Computed values

Compound; Space group; System; measured; Method; Remark; Result
NbAs; I41md; -; bulk modulus = 179.6 GPa (tetragonal, powder, 300 K, high-pressure XRD); r2SCAN; -; "pressure coefficient dω/dp of the highest optical phonon 2.1 cm-1/GPa; Grüneisen parameter γi of the highest-wavenumber mode 1.32; min. Grüneisen γ (modes ≥ 50 cm-1) 1.2; K 170 GPa"
ordered Mg0.25Hg0.25Zn0.5S; I-42m; Mg vacancy; -; r²SCAN with HSE06 band edges; -; "(+2/0) transition level above the valence band 0.77 eV; (+2/0) transition level below the conduction band 1.91 eV; (0/-2) transition level above the valence band 1.20 eV; (0/-2) transition level below the conduction band 1.47 eV"
Y3Ir2Cu; P4/mmm; -; -; HSE06; -; formation enthalpy -0.7 eV per atom
Pd8CuAg2; C2/m; -; -; r2SCAN; -; "average partial charge on palladium by Bader partitioning -0.07 e; average partial charge on copper by Bader partitioning 0.31 e; average partial charge on silver by Bader partitioning 0.13 e"
FeB-type TiSi; Pnma; +0.8% biaxial strain in the (100) plane; -; r2SCAN; without LO-TO splitting; maximum zone-center phonon frequency (no LO-TO splitting) 456 cm⁻¹
HfSi3O8; C2/m; -; -; HSE06; -; calculated Eg 5.3 eV
K3PrAc2Se6; C2/m; -; -; r²SCAN+rVV10 shifted to the HSE06 gap; -; "n∞ 2.21; high-frequency dielectric constant ε∞ 4.89; n at 589 nm 2.34; long-wavelength refractive-index anisotropy 0.115; Δn(589 nm) 0.151; νd 12"
CaLa2Zn2; Cmcm; -; -; r2SCAN; -; bulk resistivity times mean free path along the axis where the product is largest 30.0 ×10⁻¹⁶ Ω m²
Cs2Mg3VF12; C2/m; -; -; r²SCAN+U; -; "density of states effective mass for electrons 22 m0; electron effective density of states (Nc) at 300 K 2.6e+21 cm^-3; energy separation to the next conduction band of the same spin 0.00 eV; energy separation to the opposite-spin conduction band minimum 0.74 eV; m*_DOS,h 22 m0; effective valence band density of states (300 K) 2.6e+21 cm^-3"
Y2BiO5(102) surface; P21/c; terminated by 6 O (out of 10 O) over YBi and, on the other side, terminated by 4 O (out of 10 O) over YBi; -; r2SCAN; -; half the trace of the mean surface stress tensor (tensile positive) 2.0 N/m
LaPt2Au4; I4/mmm; -; -; r2SCAN; -; "unscreened plasma frequency 4.53 eV; rms electron group velocity at EF 6.48 ×10⁵ m/s; ρ0λ product 16.5 ×10⁻¹⁶ Ω m²; smallest principal plasma frequency 2.82 eV; maximum Drude plasma frequency 5.18 eV; ρ0λ along the best axis 13.0 ×10⁻¹⁶ Ω m²"
CsHgSbSe3(112) surface; Cmc21; -; -; r²SCAN+rVV10; -; surface energy per unit area 0.3 J/m²
Sc4SiCSb; Cmcm; -; -; r2SCAN; -; "absolute value of the nuclear quadrupole coupling constant of antimony 95.6 MHz; position of the highest-frequency peak in the antimony NQR spectrum 28.5 MHz"
Ca3Mn2O8; R-3m; -; -; r²SCAN+U; -; calculated minimum direct band gap 2.13 eV
Pd5Sn2; Ibam; -; -; r2SCAN; -; density of states at the Fermi level with spin-orbit coupling 0.41 per eV per atom
Cu2O; I41/amd; temp. 300 K; -; r2SCAN; -; "median speed of heat-carrying phonons along the lowest-κ direction 1.3 km/s; median relaxation time of heat-carrying phonons along the lowest-κ direction 7.5 ps"
La6Rh3C; P21/c; -; -; r2SCAN; -; mean atomic volume 27 Å^3/atom
KNaAu2Se2; Amm2; -; -; MACE-MPA-0+D3(BJ) (machine-learned potential); doubtful: it relaxed to a cell whose proportions differ from the given one's by over 8%; formation enthalpy -0.6 eV per atom
Mn2CuGe2; Pmma; -; -; r2SCAN; -; total magnetic moment per atom 0.0 Bohr magnetons per atom
Rb3Tl2I5; C2/m; O incorporated on the I sublattice, 2c position, (x, y, z) = (0, 0, 0.5), growth chemical potentials minimizing the defect's E_form; -; r²SCAN+rVV10 with HSE06 band edges; -; "ΔEf(q = +1) with the Fermi energy at the VBM 1.28 eV; ΔEf(q = 0) with the Fermi energy at the VBM 1.97 eV; ΔEf(q = -1) with the Fermi energy at the VBM 2.99 eV"
Ru2Ga2Ge; P-3m1; -; -; PBEsol; -; "frequency of the lowest Γ-point optical mode (negative values denote imaginary frequencies) 116.5 cm⁻¹; e-ph resistivity at 300 K (I ∥ ab) 24.09 μΩ·cm; ρc (phonon-limited, 300 K) 31.01 μΩ·cm; electron-phonon coupling strength λ 0.563; electron mean free path λ (300 K) 4.533 nm"
YPd2Ge2; I4/mmm; -; -; r2SCAN; -; "ρa(300 K) 31 μΩ·cm; resistivity ρc at T = 300 K 12 μΩ·cm"
CeHgV2O8; I-4m2; -; -; r2SCAN; -; "crystal density 5.75 g/cc; energy above the convex hull of competing phases 2 meV/atom; E_coh 5.51 eV per atom"
ZrSi4C2Ge3; Imm2; -; -; HISS; -; calculated Eg 0.0 eV